crystal & space group & case & theory & remark & result & expt. \\
\hline
chalcopyrite BeSiN2 & I-42d & - & r2SCAN & - & cell volume per atom 8.3 Å3/atom & BeSiN2 (Pna21): volume = 8.36 Å³/atom (diffraction) \\
monolayer SnS on Al(111) & - & - & r²SCAN+rVV10 with HSE06 band edges & this method failed a lab check: a barrier's change between two contacts, against spectra & electron Schottky barrier 0.838 eV; hole Schottky barrier 1.30 eV & - \\
tetragonal Pt6VSb & #123 & - & r2SCAN & - & ħω_p 2.95 eV; Fermi velocity v_F (rms) 2.80 ×10⁵ m/s; bulk resistivity × electron mean free path 17.5 ×10⁻¹⁶ Ω m²; min. plasma freq. 2.78 eV; largest principal plasma frequency 3.26 eV; product of bulk resistivity and mean free path (ρ_0λ) along the optimal axis 15.5 ×10⁻¹⁶ Ω m² & - \\
tetragonal InZn2AgS4 & #121 & - & HSE06 & - & calculated E_g 2.21 eV & Ag0.5In0.5ZnS2 (alloy): optical gap = 1.95 eV (solid solution of ZnS and AgInS2) \\
tetragonal Al5Co4Fe & #123 & - & r2SCAN & - & per-atom electron population of the occupied Fe(3d) states 6.9; mean energy of the filled iron 3d states measured from the Fermi level -2.18 eV; per-atom electron population of the occupied Co(3d) states 8.1; mean energy of the filled cobalt 3d states measured from the Fermi level -2.05 eV; per-atom electron population of the occupied Al(3p) states 2.3; mean energy of the filled aluminum 3p states measured from the Fermi level -4.36 eV & - \\
monoclinic aluminum niobate & - & V_O defect, most favourable growth environment for this defect, position 4i, (x, y, z) = (0.14, 0, 0.03) & r²SCAN with HSE06 band edges & - & formation energy at the VBM for charge state +2 -5.11 eV; formation energy at the VBM for charge state +1 -1.24 eV; formation energy at the VBM for charge state 0 2.97 eV; formation energy at the VBM for charge state -1 7.56 eV & - \\
monoclinic Zr6K2O13 & #12 & - & r2SCAN & - & principal EFG component V_zz at the K site 2.19 ×10²¹ V/m²; potassium electric field gradient (EFG) asymmetry parameter 0.67; K quadrupolar coupling constant C_Q (absolute value) 3.20 MHz; highest K NQR frequency 1.72 MHz & - \\
Ni5Cu & P4/mmm & - & r2SCAN & - & Ni 3d partial density of states at the Fermi level per eV per Ni atom 1.19; Cu 3d partial density of states at the Fermi level per eV per Cu atom 0.23 & - \\
tetragonal Ba3GeO5 & #140 & - & r2SCAN & - & bulk modulus divided by modulus of rigidity 1.99; speed of longitudinal sound waves 4.65 km s⁻¹; shear sound velocity 2.56 km s⁻¹; mean sound speed 2.85 km s⁻¹; θ_D 328 K; lower limit of lattice thermal conductivity 0.81 W/(m·K) & - \\
orthorhombic PtW11 & #51 & nonmagnetic calculation & r2SCAN & - & cell volume per atom 15.9 Å3/atom & - \\
hexagonal Ru6ZrP4 & #187 & - & r2SCAN & - & ΔE_f -0.78 eV per atom & - \\
BaLaAgO2 & Cmcm & - & r2SCAN & - & calculated direct band gap 1.30 eV & - \\
cubic AlMgBr6 & #225 & - & r2SCAN & - & ρ_calc 3.277 g cm⁻³; mean nearest-neighbour distance 2.499 Å; unit-cell edge length a 10.25 Å; average Mg-site bond length (6 nearest neighbors) 2.645 Å & - \\
orthorhombic Hf48Mg15GeN16 & #42 & - & PBEsol & - & ρ_calc 11.07 g cm⁻³; energy relative to competing phases 95 meV/atom; DOS at E_F 0.57 per eV per atom & - \\
rhombohedral Cu2Te3 & #166 & - & rVV10 & - & mean density of states in a window of roughly ±0.2 eV centred on E_F 0.608 states/eV per atom & - \\
monoclinic ZnP2S6 & #15 & T/K = 300 & r2SCAN & - & median mean free path of heat carriers 49 nm; median group speed of heat-conducting phonon modes 2.5 km s⁻¹; median phonon lifetime (heat-carrying modes) 18 ps & - \\